Simulation summary

According to HSE06, NiAs-type MgSe (P63/mmc) (+3% biaxial strain in the (0001) plane, other dimensions held) has a calculated band gap of 2.86 eV. Experiment gives unstrained MgSe (zinc blende, F-43m) a band gap of 4.05 eV (300 K).

According to HSE06, Fe$_3$PbTe$_2$ (P6$_3$/mmc, hexagonal) has a calculated band gap of 0.00 eV.

At the r2SCAN level, CaCu$_2$AgAs$_2$ (P-3m1, trigonal) shows a calculated band gap of 0.00 eV.

At the r2SCAN level, NbW$_6$Mo (Cmmm, orthorhombic) shows a calculated band gap of 0.00 eV.

At the r2SCAN level, KBeAs (Pnma, orthorhombic) shows a calculated band gap of 2.07 eV.

At the PBEsol level, Pd$_3$Mg$_7$ (Im-3m, cubic) (on the lattice of Pd3In7) shows a calculated band gap of 0.00 eV.

At the HSE06 level, Pb$_2$Bi$_2$Te$_5$ (P-3m1, trigonal) shows a calculated band gap of 0.00 eV.

At the r2SCAN level, Cu$_2$NiSi (P-3m1, trigonal) shows a calculated band gap of 0.00 eV.

According to HSE06+D3, As$_{15}$Te$_2$S$_{16}$Br$_{15}$ (P1, triclinic) has a calculated band gap of 1.27 eV.

According to r2SCAN+rVV10, K$_5$AsS$_4$Cl$_2$ (Amm2, orthorhombic) has a calculated band gap of 2.46 eV.

At the r2SCAN+D3(BJ) level, HP1-SiS$_2$ (+1.6% uniaxial strain along [010]) shows a calculated band gap of 3.43 eV.

At the HSE06 level, Y$_4$Ti$_3$O$_{12}$ (P-1, triclinic) shows a calculated band gap of 4.47 eV.

According to r2SCAN, CaRhGa$_6$ (P4/mmm, tetragonal) has a calculated band gap of 0.00 eV.

At the r2SCAN level, NdMn$_2$ (Ama2, orthorhombic) (remark: 4f levels left out) shows a calculated band gap of 0.00 eV.

At the HSE06 level, Tl$_2$Ga$_2$Sb$_2$O$_7$ (P-3m1, trigonal) shows a calculated band gap of 3.92 eV.

According to HSE06, LaTa3O9 (C2/m) has a calculated band gap of 3.83 eV. In experiments on LaTa3O9 (perovskite), the band gap is 3.87 eV.

According to r2SCAN, glaserite-type Rb$_{1.5}$Na$_{0.5}$RuO$_4$ has a calculated band gap of 1.26 eV.

According to v2-sregTM, CuBS$_2$ (P2$_1$, monoclinic) (+1.5% uniaxial strain along [001], other dimensions held) has a calculated band gap of 1.34 eV. Experimentally, CuBS2 (I-42d) has an optical gap of 3.61 eV (at an unstated temperature, by diffuse reflectance, on a powder).

At the r2SCAN+D3(BJ) level, C$_6$H$_8$N$_3$O$_5$Re (P-1, triclinic) (at 6 GPa) shows a calculated band gap of 3.20 eV.

According to HSE06, Li$_3$SnSiO$_4$(BO$_3$) (P2$_1$/m, monoclinic) has a calculated band gap of 5.61 eV.

According to PBEsol, K$_2$CdSiTe$_4$ (I-42m, tetragonal) has a calculated band gap of 0.94 eV.

According to HSE06, Li4Sc3NpTe8 (R-3m) has a calculated band gap of 0.94 eV.

At the r2SCAN level, Mn$_3$Pt (P6$_3$/mmc, hexagonal) shows a calculated band gap of 0.00 eV. As measured, Mn3Pt (cubic L1_2, Pm-3m) has a band gap of 0 eV (metallic, no gap).

According to LAK, LaCoIrGe$_2$ (I-4m2, tetragonal) has a calculated band gap of 0.00 eV.

According to HSEsol, rhombohedral TiF$_3$ has a calculated band gap of 2.23 eV.

At the HSE06 level, ordered Sr$_{0.8}$Ca$_{0.2}$Te (I4/mmm, tetragonal) shows a calculated band gap of 2.40 eV.

At the HSE06 level, Hf$_2$Zr$_3$Ga (P4/mmm, tetragonal) shows a calculated band gap of 0.00 eV.

According to HSE06, LiNi2TeO6 (R3) has a calculated band gap of 2.29 eV.

According to PBEsol, ilmenite-type CaSnO$_3$ (+1.5% shear strain between [0001] and [1-100]) has a calculated band gap of 3.03 eV. Experiment gives unstrained CaSnO3 (R-3) a band gap of 4.4 eV (powder, optical absorption).

At the HISS level, a (001) slab of TlCO2H (about 9 Å thick) shows a calculated band gap of 4.46 eV.

At the HSE06 level, K$_2$AgFeCl$_6$ (P2$_1$/c, monoclinic) shows a calculated band gap of 2.16 eV.

According to r2SCAN+U, K$_2$TlUBr$_8$ (P2/m, monoclinic) has a calculated band gap of 0.37 eV.